DFT results

Crystal  Symmetry  Case  experiment  Functional  Remark  Result
Ge4SeS3  P-1, #2  small electron polaron  -  r²SCAN+rVV10  no self-trapped carrier was found  trapping energy 0.00 eV
CuAm2(SO4)2(TeO3)2  P-1, #2  -  -  DFT-r2SCAN  -  sizes of spin moments (with spin-orbit coupling, Cu) 0.68 μB; sizes of spin moments (with spin-orbit coupling, Am) 5.30 μB; net spin moment (with spin-orbit coupling) 10.69 μB per formula unit
Bi2Cr3O12 (010)  C2/c, #15  -  -  HSE06, as a correction to r²SCAN+rVV10  -  surface ionisation energy by HSE06 8.25 eV; surface electron affinity by HSE06 at the most stable face 5.65 eV
a-Ga–O (40 at.% Ga and 60 at.% O)  -  Ta on the Ga site (TaGa), avg. over sites  -  DFT-HSE06  this method failed its lab check; a learned potential made the glass; only 1 of 6 sites gave a value  transition level above valence band (0/-1) 4.72 eV; transition level below conduction band (0/-1) -1.00 eV
NbI4  Cmc2_1, #36  -  -  r²SCAN+rVV10  -  mean Bader charge (Nb) 1.56 e; mean Bader charge (I) -0.39 e
Ca5SnBr12  C2/m  119Sn Mössbauer spectrum  -  r²SCAN+rVV10  -  isomer shift against CaSnO3 or SnO2 (Sn) 4.25 mm/s; quadrupole splitting (Sn) -0.19 mm/s; field gradient Vzz (Sn) 2.27 ×10²¹ V/m²; field gradient's asymmetry (Sn) 0.00
Bi2OS2  P4/nmm, #129  -3% equibiaxial strain in (110)  unstrained Bi2OS2 (tetragonal layered, CeOBiS2 type, P4/nmm): band gap 0.99 eV (powder, diffuse reflectance)  PBEsol+D3  -  calculated band gap 0.61 eV
MgRu2P  Cmcm, #63  -  -  DFT-r2SCAN  -  calculated band gap 0.00 eV
Ce2PuI6  C2/m, #12  -  -  r²SCAN+rVV10  -  net moment 1.11 μB/atom
MgNiAs  R-3m, #166  -  -  DFT-r2SCAN  -  energy of formation -0.49 eV/atom
CaY2RhO6  P2_1/c, #14  -  -  r²SCAN shifted to the HSE06 gap  -  calculated onset above band gap 0.14 eV; onset of direct absorption at 10 per μm 1.87 eV; direct absorption at 589 nm 33 per μm; efficiency of an ideal solar cell 0.5 μm thick by direct absorption 18.6 %
HfCu4In  F-43m, #216  -  -  DFT-r2SCAN  -  states at the Fermi level per eV per atom of its element (Hf 5d) 1.46; states at the Fermi level per eV per atom of its element (Cu 3d) 0.12; states at the Fermi level per eV per atom of its element (In 5s) 0.026; states at the Fermi level per eV per atom of its element (In 5p) 0.13
Mg2V2O7  P-1, #2  vanadium antisite on the Mg site, site multiplicity 2, Wyckoff letter i, coordinates 0.07, 0.29, 0.58  -  r²SCAN with HSE06 band edges  further charges may be stable  unpaired electrons (charge +3) 0.00; unpaired electrons (charge +2) 1; unpaired electrons (charge +1) 2; unpaired electrons (charge 0) 3
BaZnSiO4 (11-20)  P6_3, #173  terminated by half a plane of Ba over O, from the bulk band edges  -  DFT-HSE06  -  surface electron affinity 0.50 eV
LiSr2ReN4 (001)  P2_1/m, #11  terminated by Sr over N  -  DFT-r2SCAN  -  outer atoms move out from slab middle (Sr) -0.23 Å
zinc-blende BP  -  Mn on the B site (MnB), 1/27 substitution  -  SevenNet-0 (machine-learned potential)  -  substitution energy 1.90 eV
C15 NbCo2  Fd-3m  Ga substituting for Co, 1 in 16  -  DFT-r2SCAN  -  lattice constant a 6.703 Å; mean distance from the doped site to its 6 nearest neighbours 2.395 Å; change in volume per atom 1.297 %
In3BP4  R3m, #160  at the lattice parameters of Ga3BP4  -  DFT-PBEsol  -  density of states within about 0.2 eV of the Fermi level 0.086 states/eV per atom
Mg2FeH6  Fm-3m  -  -  mBJ  -  calculated widest gap near the Fermi level 3.123 eV; calculated gap between filled and empty levels 3.123 eV
Al5As3S3  Pmm2, #25  -  -  r²SCAN shifted to the HSE06 gap  -  calculated onset above band gap 0.98 eV; onset of direct absorption at 10 per μm 4.01 eV; direct absorption at 589 nm 0.00 per μm; efficiency of an ideal solar cell 0.5 μm thick by direct absorption 2.7 %
HfTiNi4Al2  P-6m2  -  -  DFT-r2SCAN  -  plasma frequency 4.17 eV; rms Fermi velocity 3.70 ×10⁵ m/s; resistivity times mean free path 11.1 ×10⁻¹⁶ Ω m²; lowest plasma frequency 3.43 eV; highest plasma frequency 4.49 eV; resistivity times mean free path along best axis 9.66 ×10⁻¹⁶ Ω m²
BiAl3Te6  R3, #146  -  -  the learned potential PET-MAD, at its own relaxed structure and not DFT's  -  volume in a learned potential, at its own relaxed structure 36.27 Å³ per atom; formation energy in a learned potential, at its own relaxed structures -0.390 eV per atom; energy above rivals in a learned potential, at its own relaxed structures 116 meV per atom
Gd2(C3H2O6)3·6H2O  R32, #155  -  -  r²SCAN+rVV10  -  energy above hull 65 meV/atom; cohesive energy 4.91 eV/atom; density 2.52 g/cm³
CoRhF6  P-1, #2  -  -  r²SCAN+U  -  mean phonon frequency (Co) 218 cm-1; mean phonon frequency (Rh) 277 cm-1; mean phonon frequency (F) 324 cm-1